First-principles data

| Crystal | Space group | System | Theory | min. optical phonon freq. at Γ (imag. as negative) [cm^-1] | Orientation-averaged linear thermal expansion coefficient αL(300 K) [×10⁻⁶ K⁻¹] | Grüneisen γ(300 K) | CP(T = 300 K) [J/(mol K)] | Entropy (298.15 K) [J/(mol K)] | measured |
|---|---|---|---|---|---|---|---|---|---|
| lead fluoride (PbF2) | #225 | under 15 GPa | DFT (PBEsol) | 187.6 | 6.840 | 1.150 | 68.85 | 94.20 | PbF2 (Fm-3m) at ambient pressure: linear thermal expansion coefficient = 25.4 10⁻⁶/K (295 K, X-ray diffraction); PbF2 (beta, Fm-3m) at ambient pressure: heat capacity = 74.27 J/(mol K) (298.15 K); PbF2 (fluorite, Fm-3m) at ambient pressure: Grüneisen parameter = 0.8 (low-temperature limit); PbF2 (β, Fm-3m) at ambient pressure: standard entropy = 27.35 cal/(mol K) (298 K) |
| tetragonal zirconium dihydride (ZrH2) | - | - | DFT (PBE) | 1017 | 5.853 | 1.257 | 30.48 | 34.77 | linear thermal expansion coefficient = 9.3 10⁻⁶/K (polycrystal, 297 to 573 K, X-ray diffraction), heat capacity = 31 J/(mol K) (single crystal, 298 K), standard entropy = 35 J/(mol K) (single crystal, 298 K) |